Computed values

| crystal | space group | case | experiment | theory | remark | result |
|---|---|---|---|---|---|---|
| triclinic WTeCl9 | P-1 | - | - | r2SCAN+U+rVV10 | - | spin splitting between the valence band edges 0.99 eV; onset of opposite-spin states above the bottom of the conduction band 0.51 eV |
| tetragonal AgAl2P5 | I-42m | - | - | r2SCAN with the gap of HSE06, with independent particles | - | largest principal refractive index at 1550 nm 3.23 |
| tetragonal YCo2As2 | P4/nmm | - | - | r2SCAN meta-GGA | - | average interband ε₂ between 800 and 2500 nm 24 |
| tetragonal Sr2ZnRuO6 | I4/m | - | - | r2SCAN meta-GGA | - | calculated band gap in the semiconducting spin channel 1.29 eV |
| tetragonal K2TaVO6 | P4mm | - | - | r2SCAN meta-GGA | - | d_NN(V–O) 1.63 Å; d_NN(Ta–O) 1.88 Å; d_NN(K–O) 2.72 Å |
| NbAl2Mn3 | P4/mmm | - | - | HISS | without LO-TO splitting | highest Γ-point phonon frequency 273 cm⁻¹ |
| tetragonal Hf2IrIn | P4/mmm | - | - | r2SCAN meta-GGA | - | hafnium electric field gradient (EFG) asymmetry parameter 0.00; EFG tensor eigenvalue V_zz for In -12.7 ×10²¹ V/m²; indium electric field gradient (EFG) asymmetry parameter 0.00 |
| tetragonal Ba2Ag2NiO2Se2 | I4/mmm | - | - | r2SCAN meta-GGA | - | mean net atomic charge of Ag from Bader analysis 0.25 e; mean net atomic charge of Ba from Bader analysis 1.47 e; mean net atomic charge of Ni from Bader analysis 1.11 e; mean net atomic charge of O from Bader analysis -1.35 e; mean net atomic charge of Se from Bader analysis -0.93 e |
| trigonal Sc3AsSeS | P3m1 | - | - | r2SCAN+rVV10 | - | G 58 GPa; tensile modulus 144 GPa |
| tetragonal Hf4Rh3Cu | I4/mmm | - | - | r2SCAN meta-GGA | - | g(E_F) 0.70 per eV per atom |
| monoclinic C8H18N2O4 | C2/m | - | a = 13.17, b = 7.182, c = 5.798 Å (single crystal, 298 K, single-crystal X-ray diffraction, on the paper's own axes) | r2SCAN+D3(BJ) | - | a-axis lattice constant 13.35 Å; b 6.847 Å; c-axis lattice parameter 5.717 Å; crystallographic density D_x 1.342 g/cc; mean nearest-neighbor separation 1.118 Å; conventional-cell β 102.3 ° |
| tetragonal BaWSe4 | I41/a | - | - | B3LYP | - | calculated minimum vertical band gap 2.151 eV |
| rhombohedral Ir4NiSi2 | R-3m | (0001) in-plane biaxial strain of +3% | - | vdW-DF2 | - | electronic DOS in a window of about ±0.2 eV centered on the Fermi energy 0.631 states/eV per atom |
| monoclinic Na3Ce2MnSe6 | C2/m | - | - | r2SCAN+rVV10 | - | calculated E_gap 0.00 eV |
| Sc2Au2Ga | P4/mbm | - | - | r2SCAN meta-GGA | - | G 36.4 GPa; tensile modulus 98.0 GPa; Poisson's ratio ν 0.35; crystallographic density D_x 9.48 g/cc; K 106 GPa; elastic anisotropy (universal index) 1.2 |
| monoclinic BeZnCd2S2Se2 | Pm | - | - | DFT (PBEsol) | - | mean electronic dielectric constant ε_∞ 6.566; direction-averaged n(0) 2.562 |
| stannite CuZn2InS4 | - | - | - | r2SCAN meta-GGA | - | root mean square displacement (RMSD) of sulfur atoms along a single axis at 0 K 5.0 pm; root mean square displacement (RMSD) of sulfur atoms along a single axis at 300 K 9.1 pm; root mean square displacement (RMSD) of copper atoms along a single axis at 0 K 5.3 pm; root mean square displacement (RMSD) of copper atoms along a single axis at 300 K 12.3 pm; root mean square displacement (RMSD) of zinc atoms along a single axis at 0 K 4.8 pm; root mean square displacement (RMSD) of zinc atoms along a single axis at 300 K 10.4 pm |
| Zn8SeTe7 | P3m1 | -1% biaxial strain in the (10-10) plane | - | Stillinger-Weber (force field) | - | V/N 27.3 Å3/atom |
| PrPdSb | P63/mmc | - | - | r2SCAN meta-GGA | - | C11 163 GPa; C12 96.3 GPa; C13 55.0 GPa; C33 102 GPa; C44 35.9 GPa |
| film of P63/mmc MoTe2(0001) on P21/c NdSe2(100) | - | - | - | r2SCAN+rVV10 | - | work of separation W_sep 0.303 J/m²; shortest interatomic distance across the interface 3.79 Å; interfacial dipole shift -0.0976 eV |
| C15 ThRu2 | - | - | volume 18.67 Å³/atom (diffraction) | the RPA on the volume (on r2SCAN's orbitals) | - | V_0 (RPA) 18.83 Å3/atom |
| rhombohedral Ag4BiF8 | R-3m | - | - | r2SCAN meta-GGA | - | F 2p electron count per atom (filled states) 5.7; centre of gravity of the occupied F 2p states with respect to the Fermi energy -4.09 eV |
| BaTi4O9 | Pmmn | - | static permittivity 37 (ceramic) | BLYP | - | static k value 74.3 |
| orthorhombic Y5Rh2Te2 | Cmce | - | - | r2SCAN+rVV10 | - | (ρλ)_max (worst transport axis) 100 ×10⁻¹⁶ Ω m²; current spin polarisation P 17 % |
| trigonal CsRbNpBr6 | P-31c | - | - | r2SCAN+U | - | magnitude of the Rb quadrupole coupling constant 8.31 MHz; highest nuclear quadrupole resonance frequency of rubidium 4.15 MHz; EFG tensor eigenvalue V_zz for Br 12.1 ×10²¹ V/m²; bromine electric field gradient (EFG) asymmetry parameter 0.30; magnitude of the Br quadrupole coupling constant 90.7 MHz; highest nuclear quadrupole resonance frequency of bromine 46.0 MHz |
| orthorhombic Mn2Fe2AlB4 | Immm | u: 6.8, double counting: fixed, bands: r2scan, kelvin: 600 | - | r2SCAN+DMFT at 600 K with U = 6.8 eV and a fixed double counting | - | percentage of magnetic-ion-derived states at the poorer edge of the DMFT gap E_g, reported as 0 if E_g is zero or set by a wide band 0.00 % |
| tetragonal Ba2Zn4InGe3 | P-4m2 | - | - | r2SCAN meta-GGA | - | magnitude of the In quadrupole coupling constant 331 MHz; highest nuclear quadrupole resonance frequency of indium 55.1 MHz |
| trigonal B14C12N13 | P-3 | - | - | HSE06 hybrid DFT | - | calculated lowest direct bandgap 1.08 eV |
| trigonal In3Al3P5Bi | P3m1 | - | - | r2SCAN meta-GGA | - | crystallographic density D_x 4.437 g/cc; mean nearest-neighbor separation 2.477 Å; a-axis lattice constant 4.082 Å; c-axis lattice parameter 20.47 Å; mean Bi-site bond distance (CN = 4) 2.776 Å |
| C15 CaPt2 | Fd-3m | - | - | r2SCAN meta-GGA | - | formation enthalpy -1.03 eV per atom |
| ScCr6Ge6 | Amm2 | (010) surface, ending in 2 Ge over 2 Cr and, on the other side, ending in ScCr2Ge2 over 2 Ge | - | r2SCAN meta-GGA | - | surface energy averaged over both terminations 1.30 J/m²; isotropic part of the mean tensile surface stress 0.3 N/m |
| orthorhombic BaCa3Ni | Pmn21 | - | - | r2SCAN+rVV10 | - | Ba 5p electron count per atom (filled states) 6.0; centre of gravity of the occupied Ba 5p states with respect to the Fermi energy -14.26 eV; Ni 3d electron count per atom (filled states) 9.2; centre of gravity of the occupied Ni 3d states with respect to the Fermi energy -1.66 eV |